Laboratory data

EuS (rock salt (NaCl type), Fm-3m, 8 atoms per cell, ceramic, powder X-ray diffraction) by measurement -> unit cell volume 213 Å³
Mn3TeO6 (R-3, hexagonal axes, Z = 6, 293 K, diffraction) by measurement -> unit cell volume 727 Å³
ZnAgF3 (Pm-3m, Z = 1, diffraction) by measurement -> unit cell volume 59 Å³
Rb2NaMoF6 (elpasolite, Fm-3m, Z = 4, powder diffraction) by measurement -> unit cell volume 643 Å³
Sr2LiInGe2 (Pnma, 24 atoms per cell, 293 K, diffraction) by measurement -> unit cell volume 606 Å³
(TaSe4)2I (I422, Z = 4) by measurement -> unit cell volume 1160 Å³
CuCO5N3H7 (Pnma, 68 atoms per cell, 150 K, diffraction) by measurement -> unit cell volume 652 Å³
NaTaO3 (cubic perovskite, Pm-3m, 5 atoms per cell) by measurement -> unit cell volume 61 Å³